Simulation summary

crystal; symmetry; system; theory; result; experiment
Co1 Ge2 La1 Ni1; I-4m2, No. 119; -; r²SCAN + SOC; "orbital magnetic moment of cobalt with spins along c 0.061 Bohr magnetons; orbital magnetic moment of nickel with spins along c 0.023 Bohr magnetons; μ_orb of Co (spins ∥ a) 0.066 Bohr magnetons; μ_orb of Ni (spins ∥ a) 0.011 Bohr magnetons"; -
C22H14N2; P21/c; at 3 GPa; HSE06+D3(BJ); average volume per atom 8 A^3/atom; C22H14N2 (P21/c) at ambient pressure: volume = 9.59 Å³/atom (293 K, diffraction)